| Formula | Symmetry | Case | Method | Result | experimental value |
|---|---|---|---|---|---|
| Ga1 Ge3 Y4 | Pmm2 | - | DFT-r2SCAN | ħω_ph at 50% of cumulative ρ(77 K) 16 meV | - |
| ZnCrAsO6 | P42nm | - | r2SCAN+U | T_Curie 69 K; mean-field transition temperature T_MF 87 K; Curie-Weiss temperature θ_CW 87 K; magnon bandwidth W 69 meV; spin stiffness D 186 meV Å²; exchange stiffness constant A_ex 0.87 pJ/m | - |
| Ba1 Ge1 Mg1 | P4/nmm | - | DFT-r2SCAN | EFG asymmetry parameter η at the Ge site 0.00; magnitude of the Ge quadrupole coupling constant 12.4 MHz; highest NQR transition frequency for Ge 2.06 MHz | - |
| bismuthinite (Bi2S3) | Pnma | no spin | r2SCAN+rVV10 | volume per atom 26.8 Å^3/atom | Bi2S3 (Pnma): volume = 25.36 Å³/atom (diffraction) |